DFT results

A H interstitial in Ruddlesden-Popper SrLa<sub>2</sub>Al<sub>2</sub>O<sub>7</sub> (No. 139) was studied in r2SCAN with HSE06 band edges, where its transition level above valence band (+1/-1) equals 2.96 eV and its transition level below conduction band (+1/-1) equals 1.42 eV. AgTaO<sub>2</sub>F<sub>2</sub> (No. 11) was studied in r2SCAN, where its electronic permittivity equals 3.53, its ionic permittivity equals 9.86, its refractive index equals 1.88, its birefringence equals 0.231, its reflectance below the gap equals 0.093 and its electronic polarisability equals 9.44 Å³ per formula unit. TaTiMo<sub>2</sub> (No. 65) was studied in HSE06, where its energy of formation equals -0.05 eV/atom. Within HSE06, GaS (Fm-3m) is found to have a density of states within about 0.2 eV of the Fermi level of 0.376 states/eV per atom and a mean Fermi velocity of 9.186 10⁵ m/s. monoclinic WO3 (P21/c) was studied in r2SCAN, where its hole mass (along b) equals 1.6 m_e, its hole mass (along a) equals 2.8 m_e and its hole mass (normal to the ab plane) equals 29 m_e. Within PBEsol+U, CuV<sub>3</sub>O<sub>8</sub> (No. 8) (remark: signs depend on the cell's orientation) is found to have a piezoelectric strain coefficient (d11) of -16.7 pC/N, a piezoelectric strain coefficient (d12) of 8.7 pC/N, a piezoelectric strain coefficient (d13) of 8.6 pC/N, a piezoelectric strain coefficient (d15) of 8.3 pC/N, a piezoelectric strain coefficient (d24) of 13.1 pC/N and a piezoelectric strain coefficient (d26) of -24.3 pC/N. MgCl<sub>2</sub> (0001) [P-3m1]/Ta<sub>2</sub>O<sub>5</sub> (100) [C2/c] was studied in r2SCAN+rVV10, where its work of separation equals 0.223 J/m², its shortest distance across equals 3.05 Å and its interface dipole equals -0.144 eV. CuSnF<sub>6</sub> (No. 2) (at 300 K) was studied in r2SCAN, where its lattice thermal conductivity within one 100 nm grain (a) equals 3.5 W/(m K), its lattice thermal conductivity within one 100 nm grain (b) equals 2.9 W/(m K) and its lattice thermal conductivity within one 100 nm grain (c) equals 4.4 W/(m K). Ca<sub>2</sub>Co<sub>2</sub>GaC (No. 71) was studied in r2SCAN, where its elastic constant (C11) equals 160 GPa, its elastic constant (C12) equals 78.5 GPa, its elastic constant (C13) equals 29.2 GPa, its elastic constant (C22) equals 217 GPa, its elastic constant (C23) equals 18.4 GPa and its elastic constant (C33) equals 117 GPa. K at the In position in ZnInGaO<sub>4</sub> (No. 160) was studied in HSE06 (remark: further charges may be stable), where its zero phonon line (electron capture at charge -1) equals 2.03 eV, its relaxation energy (electron capture at charge -1) equals 1.04 eV, its mean phonon energy (electron capture at charge -1) equals 44 meV, its lower bound on the Huang Rhys factor (electron capture at charge -1) equals 23.8, its classical barrier to nonradiative capture (electron capture at charge -1) equals 0.23 eV and its emission peak if radiative (electron capture at charge -1) equals 0.99 eV. Zn<sub>2</sub>CrWO<sub>6</sub> (No. 14) was studied in r2SCAN+U, where its Curie temperature equals 90 K, its mean field temperature equals 139 K, its Curie Weiss temperature equals 87 K, its magnon bandwidth equals 94 meV, its spin wave stiffness equals 72 meV Å² and its exchange stiffness equals 1.1 pJ/m. Within r2SCAN+rVV10, AsTe (No. 14) is found to have a density of 5.40 g/cm³, an energy above competing phases of 54 meV/atom and a cohesive energy of 2.73 eV/atom. Within r2SCAN, amorphous Si88B12 oxynitride with 79% N (remark: a learned potential made the glass) is found to have a static dielectric constant of 7.890. A Co interstitial in non-crystalline HfO<sub>2</sub> (mean over sites) was studied in HSE06 (remark: this method failed its lab check; a learned potential made the glass), where its transition level above valence band (+1/0) equals 4.55 eV and its transition level below conduction band (+1/0) equals 1.10 eV. Within vdW-DF3-opt2, Os (P63/mmc) is found to have an isotropic shear modulus of 269 GPa, an isotropic Young's modulus of 664 GPa, an isotropic Poisson's ratio of 0.234, an elastic constant C11 of 759 GPa, an elastic constant C12 of 232 GPa and an elastic constant C13 of 228 GPa. When it is measured, the shear modulus is 275.2 GPa (single crystal, Hill average of measured single-crystal constants), the Young's modulus is 620 GPa (hexagonal, 298 K), the Poisson's ratio is 0.25 (hcp, 298 K, annealed), the C11 is 749.5 GPa (single crystal, 300 K), the C12 is 229.9 GPa (single crystal, 300 K) and the C13 is 217.8 GPa (single crystal, 300 K). Sr2CeS4 (Pbam) was studied in r2SCAN+rVV10, where its energy above hull equals 22 meV/atom, its cohesive energy equals 5.22 eV/atom and its density equals 3.95 g/cm³.